Computed values

half-Heusler YPtSb, external pressure of 1.5 GPa
functional: DFT-LDA
cell volume per atom: 22.4 Å³ per atom
experiment: YPtSb (F-43m) at ambient pressure: volume = 23.05 Å³/atom (diffraction)

CsCu2Cl3 (Cmcm)
functional: HSE
calculated bandgap energy: 3.44 eV
experiment: CsCu2Cl3 (Cmcm): optical gap = 4.33 eV (film, 90 K, optical absorption)

orthorhombic iron nickel boride Fe$_{3}$Ni$_{2}$B$_{4}$ (Immm, no. 71)
functional: a learned potential, quasi-harmonic to first order, on a structure that the potential relaxed and DFT didn't
direction-averaged linear CTE at 300 K (MLIP): 8.9 10⁻⁶/K
average coefficient of linear thermal expansion between 300 and 1000 K from a machine-learned interatomic potential: 10.5 10⁻⁶/K
mean Grüneisen constant at 300 K using a machine-learned force field: 1.48
thermal pressure coefficient αK_T at 300 K (MLIP): 5.31 MPa/K
linear thermal expansion coefficient along the a axis at 300 K from a machine-learning potential: 7.3 10⁻⁶/K
coefficient of thermal expansion in the b direction at 300 K calculated with a machine learning interatomic potential: 7.3 10⁻⁶/K

rock salt LiF, external pressure of 3 GPa
functional: GGA-PBEsol
a-axis length: 3.964 Å
theoretical density: 2.766 g/cm^3
nearest-neighbor distance averaged over all atoms: 1.982 Å
shortest F nearest-neighbour distance: 1.982 Å
largest F–ligand distance in the first coordination shell: 1.982 Å
volumetric change: -3.688 %
experiment: LiF (Fm-3m) at ambient pressure: a = 4.02 Å; LiF (NaCl type, Fm-3m) at ambient pressure: density = 2.64 g/cm³

hexagonal Pd-Cu-Sn compound PdCu$_{2}$Sn (P$\bar{6}$m2, no. 187)
functional: PET-OMat-S (machine-learned potential)
lowest ω$_{opt}$(Γ) (< 0 if imaginary): 82.73 cm-1

Na2TiN2 (Ibam)
functional: the learned potential PET-MAD
MLIP energy of the lowest competing structure found relative to the crystal (both relaxed with the same MLIP): -30 meV/atom

tetragonal W-Mn-Fe compound W$_{2}$MnFe (P4/mmm, no. 123)
functional: r²SCAN
magnetic moment: 0.88 μ_B/atom

hexagonal scandium iridium boride ScIr$_{3}$B$_{2}$ (P6/mmm, no. 191)
functional: r²SCAN
calculated bandgap energy: 0.00 eV

Be2VO3F3 (I212121)
functional: r²SCAN
theoretical density: 2.18 g/cm^3
cohesive energy (E$_{coh}$): 5.62 eV atom⁻¹

orthorhombic strontium lanthanum scandium oxide SrLaScO$_{4}$ (Cmc2$_{1}$, no. 36)
functional: r2SCAN+U
theoretical density: 5.40 g/cm^3
decomposition energy (negative if stable): 33 meV/atom

RbPdPS4 (I4/mcm)
functional: r2SCAN, of the electrons alone, at long wavelengths
optical birefringence: 0.718
refractive index: 2.050

α-Sn, under uniaxial strain of -2.4% in the [110] direction
functional: GGA-PBEsol
near-Fermi-level density of states (DOS, window half-width ≈ 0.2 eV): 0.068 states/eV per atom
polycrystalline shear modulus in the Voigt-Reuss-Hill approximation: 22.26 GPa
Young's modulus E in the Hill approximation: 57.31 GPa
E$_{strain}$: 3.434 meV/atom
uniaxial stress (tension positive): -1.423 GPa
polycrystalline Poisson's ratio ν (Hill average): 0.287
experiment: unstrained Sn (I41/amd): Young's modulus = 44.3 GPa (298 K), Poisson's ratio = 0.36; unstrained Sn (tetragonal, I41/amd): shear modulus = 20.4 GPa (polycrystal)

hexagonal magnesium indium boride Mg$_{3}$In$_{2}$B$_{2}$ (P$\bar{6}$m2, no. 187)
functional: GGA-PBEsol
room-temperature resistivity: 9.3 micro-ohm cm

monoclinic sodium niobium chloride NaNbCl$_{6}$ (P2$_{1}$/c, no. 14), atomically thin sheet, 2 monolayers
functional: MACE-MPA-0+D3(BJ) (machine-learned potential)
cleavage energy: 0.27 J/m2

trigonal Ca-Mg-Bi compound CaMg$_{2}$Bi$_{2}$ (P$\bar{3}$m1, no. 164)
functional: r2SCAN+rVV10
calculated bandgap energy: 1.05 eV

tetragonal lanthanum ruthenium phosphide LaRu$_{2}$P$_{2}$ (I4/mmm, no. 139)
functional: GGA-PBEsol
formation energy from the elements: -1.09 eV atom⁻¹